First-principles data

tetragonal Ta₂NbMo₃ (P4/mmm) / r2SCAN meta-GGA / computed band gap: 0.00 eV
orthorhombic CoAl₂ (Cmcm) / DFT-LDA / volume: 12.3 Å³ per atom
Sc6MgIr5 (Immm) / r2SCAN meta-GGA / computed band gap with spin-orbit coupling: 0.00 eV
CoGa4 (I4/mmm) / r2SCAN meta-GGA / largest atomic moment: 0.67 μB / magnetisation: 0.00 T / size of the spin polarisation at Fermi level: 0.00 % / lead of parallel spins over the best other order: -8.7 meV per magnetic atom
tetragonal Zr₂MoRu (P4/mmm) / r2SCAN meta-GGA / interband ε2 (0.5 eV): 82 / interband ε2 (0.75 eV): 32 / interband ε2 (1 eV): 21 / interband ε2 (1.25 eV): 18 / interband ε2 (1.5 eV): 22 / interband ε2 (2 eV): 20
monoclinic Ge(TeO₃)₂ (P2₁/c) / HSE06 hybrid DFT / computed least direct gap: 5.45 eV / computed band gap with spin-orbit coupling: 5.30 eV / computed least direct gap with spin-orbit coupling: 5.38 eV
monoclinic CaV₂O₆ (C2/c) / r2SCAN meta-GGA / static dielectric constant: 7.4; vs lab value: CaV2O6 (C2/m): static permittivity 10.2 (powder, microwave dielectric measurement)
triclinic Ba₂Zn₇F₁₈ (P1̄) / HSE06 hybrid DFT / computed least direct gap: 6.78 eV / computed band gap with spin-orbit coupling: 6.73 eV
tetragonal CaTa₂Ir₂ (I4/mmm) / r2SCAN meta-GGA / formation energy: -0.60 eV per atom
monoclinic Rb₂InNp₃O₁₂ (C2/m) / r2SCAN+U / electrons per atom (filled shells, Rb 4p): 6.0 / band centre from the valence band top (filled shells, Rb 4p): -9.54 eV / electrons per atom (filled shells, In 5s): 0.5 / band centre from the valence band top (filled shells, In 5s): -5.78 eV / electrons per atom (filled shells, In 5p): 0.6 / band centre from the valence band top (filled shells, In 5p): -3.58 eV
monoclinic Na₂Zn₂(C₂O₄)₃·2H₂O (P2₁/c) / r2SCAN+rVV10 / elastic constant (C44): 9.9 GPa / elastic constant (C55): 12.0 GPa / elastic constant (C66): 18.1 GPa / elastic constant (C15): 7.4 GPa / elastic constant (C25): 7.4 GPa / elastic constant (C35): 4.2 GPa
Zn3(AsO4)2 (P21/c), at 300 K / r2SCAN meta-GGA / frequency below which heat is carried in 100 nm grains (50%): 56 cm-1 / frequency below which heat is carried in 100 nm grains (90%): 223 cm-1
antifluorite Na₂S / PET-MAD (a learned potential that was trained on r2SCAN), at its own relaxed structure and not DFT's / formation energy: -1.28 eV per atom; vs lab value: formation enthalpy -89.8 kcal/mol (291 K)
(112̄0) trigonal CaMn₂Sb₂ surface (P3̄m1), film 6.3 angstroms in thickness / DFT-LDA (remark: not the ground state) / work function: 3.84 eV
Ba2MgGa3 (Cm) / r2SCAN meta-GGA / electrons per atom (filled shells, Ba 5p): 5.9 / band centre from the Fermi level (filled shells, Ba 5p): -13.78 eV / electrons per atom (filled shells, Ga 4s): 1.4 / band centre from the Fermi level (filled shells, Ga 4s): -5.78 eV / electrons per atom (filled shells, Ga 4p): 2.8 / band centre from the Fermi level (filled shells, Ga 4p): -1.73 eV
orthorhombic Ru₂ZnP (Cmcm) / r2SCAN meta-GGA / absorption of a small sphere in water (400 to 700 nm): 12 μm²/μm³ / absorption of a small sphere in water (700 to 1350 nm): 6.1 μm²/μm³
orthorhombic Th₂Co₂Au (Cmmm) / r2SCAN meta-GGA / volume: 20.1 Å³ per atom
Y2MnRu3 (P63/mmc) / r2SCAN meta-GGA / field gradient Vzz (Y): 0.47 ×10²¹ V/m² / field gradient's asymmetry (Y): 0.00 / field gradient Vzz (Mn): -4.96 ×10²¹ V/m² / field gradient's asymmetry (Mn): 0.00 / quadrupole coupling size (Mn): 39.6 MHz / highest NQR line (Mn): 11.9 MHz
MgCd4S5 (I-4), (132) surface, ending in MgCd4S5 over MgCd4S5, from the bulk band edges / HSE06 hybrid DFT / surface electron affinity: 4.14 eV
monoclinic Ga₂V₄O₉ (C2/c) / HSE06 hybrid DFT / electronic permittivity: 4.95 / refractive index: 2.23 / birefringence: 0.097 / reflectance below the gap: 0.144 / electronic polarisability: 20.4 Å³ per formula unit
AgWP2S6 (P2/c) / r2SCAN+rVV10 / density of states within about 0.4 eV of the Fermi level: 0.145 states/eV per atom
In5S8 (F-43m), (331) surface, ending in half a plane of S over 2 In and, on the other side, ending in half a plane of S over In / r2SCAN meta-GGA / mean surface energy: 0.14 J/m² / mean tensile surface stress averaged over directions: 0.1 N/m
tetragonal YScV₂O₈ (I4̄), (001) biaxial strain, ε = +1.5% / HSE06 hybrid DFT / computed smallest direct gap: 4.107 eV
a-In0.1429Ga0.1429Zn0.1429O0.5714, point defect Te_Ga / HSE06 hybrid DFT (remark: this method failed its lab check; a learned potential made the glass; only 3 of 6 sites gave a value; often metastable) / standard deviation over sites of the transition level above valence band (+1/0): 0.08 eV
tetragonal Ba₃Ti₂O₇ (I4/mmm), p-type transport / r2SCAN with spin–orbit coupling / Seebeck coefficient at 600 K (doping 1e+18 per cm³): 860 μV/K / Seebeck coefficient at 600 K (doping 1e+19 per cm³): 662 μV/K / Seebeck coefficient at 600 K (doping 1e+20 per cm³): 464 μV/K / Seebeck coefficient at 600 K (doping 1e+21 per cm³): 264 μV/K
La2Rh4ZnSn3 (P-4m2) / r2SCAN meta-GGA / absorption of a small sphere in water (400 to 700 nm): 20 μm²/μm³ / absorption of a small sphere in water (700 to 1350 nm): 6.7 μm²/μm³
beta-K₃AlF₆ (I4/m) / rVV10 / computed band gap: 6.37 eV
monoclinic La₃YS₄ (C2/m) / r2SCAN meta-GGA / shear modulus: 42.6 GPa / Young's modulus: 110 GPa / Poisson ratio: 0.29 / density: 5.40 g/cm³ / hydrostatic bulk modulus: 87.0 GPa / universal anisotropy index: 2.4
BaCrWO6 (C2) / r2SCAN+U / volume: 14.5 Å³ per atom
tetragonal NaHg₂OsO₄ (I4̄m2) / r2SCAN+rVV10 / electron density of states mass: 7.9 m_e / effective density of conduction states at 300 K: 5.6e+20 per cm³ / distance to the next conduction band of its spin: 0.32 eV / hole mass: 17 m_e / hole density of states mass: 11 m_e / effective density of valence states at 300 K: 9.5e+20 per cm³
tetragonal MgHgTe₂ (I4̄2d) / r2SCAN+rVV10 / bulk modulus: 41 GPa
orthorhombic Sr₂ThS₄ (Pbam) / HSE06 hybrid DFT / computed band gap: 3.50 eV